Crystal  Symmetry  Case  Functional  Remark  Bulk modulus [GPa]  observed
AlMoC2  P-6m2  -  DFT (PBEsol)  -  232  -
Gd2Pd2Pb  P4/mbm  -  DFT (r2SCAN)  -  88  -
BeZnSe2  P-4m2  -  PET-OMAD-S (machine-learned potential)  -  69  -
half-Heusler LiBeBi  -  -  DFT (r2SCAN)  -  46  -
Sc4Se3S  Pm-3m  -  DFT (PBEsol)  -  96  -
rock-salt RbBr  Fm-3m  -  rSCAN  -  14  bulk modulus 13 GPa (NaCl structure, 298 K, adiabatic)
CaZnSi  P63/mmc  -  DFT (r2SCAN)  -  60  -
antifluorite Mg2Ge  -  at 3 GPa  PET-OMAD-S (machine-learned potential)  -  58  Mg2Ge (Fm-3m) at ambient pressure: bulk modulus 54.6 GPa (single crystal, from measured single-crystal elastic constants)
Cu2B3S2  I4/m  -  DFT (PBE)  -  23  -
Janus SnSSe  P3m1  +3% biaxial strain in the (0001) plane  PBE+D3(BJ)  -  32  -
dolomite CaMgC2O6  R-3  at 4 GPa  PET-OMAD-S (machine-learned potential)  -  113  CaMgC2O6 (R-3) at ambient pressure: bulk modulus 94.8 GPa (Voigt-Reuss-Hill average of ultrasonic constants)
AlB2-type NbB2  P6/mmm  -  DFT (r2SCAN)  -  297  -
C15 LuNi2  -  -  DFT (PBEsol)  -  147  -
TiNb2Ru3  P4/mmm  -  MACE-MPA-0 (machine-learned potential)  -  213  -
WMoIrAg  Pmm2  -  PET-OMat-S (machine-learned potential)  -  243  -
Ta2PtAl5  P4/mmm  -  DFT (PBEsol)  -  152  -
ε-Bi2O3  Pccn  -  r2SCAN+rVV10  -  36  Bi2O3 (alpha, monoclinic, P21/c): bulk modulus 85.4 GPa (powder, 300 K, high-pressure synchrotron XRD)
RbO3Br  R3m  -  MACE-MPA-0 (machine-learned potential)  doubtful: it relaxed to a cell whose proportions differ from the given one's by over 8%  17  -
NbZn2  Fd-3m  -  DFT (PBEsol)  -  160  -
ZnBr2  R-3m  -  r2SCAN+rVV10  -  26  -
Hf2TiSi3  P-3m1  -  DFT (r2SCAN)  -  119  -
MgZnSe2  P3m1  -  DFT (PBEsol)  -  55  -
ScNi4Be  P6/mmm  -  DFT (r2SCAN)  -  170  -
ScAgSi  P-62m  -  DFT (r2SCAN)  -  109  -